formula	symmetry	case	theory	result	measured
AgBS2	I-42d	-	ensemble Monte Carlo (on r2SCAN's valleys corrected by HSE06)	electron drift velocity reduction from E_peak to 2E_peak 24 %; peak drift velocity vp of electrons 1.67 10⁷ cm/s; electric field to reach 90% of the maximum electron drift velocity 59 kV/cm; electron mobility parallel to the electric field (Monte Carlo) 420 cm² V⁻¹ s⁻¹; electron peak-velocity field 83 kV/cm; average electron energy at 100 kV/cm 0.330 eV	-
ZnAlBS4	I-4	(103) surface	r2SCAN	surface formation energy 0.55 J m-2	-
Ag3PS4 (silver tetrathiophosphate)	Pmn21	-	HSE06	atomic volume 22.0 Å3/atom	volume 21.32 Å³/atom (diffraction)
scheelite-type potassium tetraoxoruthenate(VII)	-	-	r2SCAN	highest magnetic moment on any atom 0.37 μ_B; saturation magnetization 0.00 T	ordered moment 0.57 μB (for Ru, estimated from a single weak magnetic reflection, at 3.5 K, by neutron diffraction, on a powder)
SrYCuS3	Pnma	for T = 300 K	r2SCAN	third-order force as a percentage of the second-order force for classical thermal displacements 20; four-phonon scattering as a percentage of all scattering of heat-carrying phonons 11; percentage contribution of tunneling to thermal conductivity 8	-
Ta2Cr3Ge	P63/mmc	partner: sapphire(0001)	r2SCAN+rVV10	work of adhesion to a (0001) sapphire substrate from r2SCAN with rVV10 dispersion 3.85 J m-2; wetting ratio Wa/Wc on α-Al₂O₃(0001) from r2SCAN with rVV10 dispersion 0.54	-
Ti2AgIn3	P4/mmm	-	r2SCAN	elastic constant C11 169 GPa; elastic constant C12 45.3 GPa; elastic constant C13 66.6 GPa; elastic constant C33 112 GPa; elastic constant C44 54.9 GPa; elastic constant C66 37.0 GPa	-
C20H12N4NiS8	P-1	-	HSE06	largest absolute integrated magnetization in any Ni atomic sphere 0.31 μ_B	-